Calculated properties

In the lab, NiSbS (P213) shows a volume of 17.41 Å³/atom (diffraction). PBEsol gives ullmannite nickel antimonide sulfide a volume of 16.7 Å³ per atom.
In the lab, Li (P63/mmc) shows a volume of 21.34 Å³/atom (78 K, diffraction). RPBE predicts that hcp Li [P63/mmc] has a volume of 21.1 Å³ per atom.
As measured, NaBr (Fm-3m) has a volume of 26.64 Å³/atom (diffraction). PBEsol gives NaBr (sodium bromide) [No. 63] a volume of 27.5 Å³ per atom.
Experimentally, CaMg2Bi2 (P-3m1) at ambient pressure has a volume of 29.76 Å³/atom (diffraction). PBEsol predicts that CaMg2Bi2 [No. 164] (at 4 GPa) has a volume of 27.0 Å³ per atom.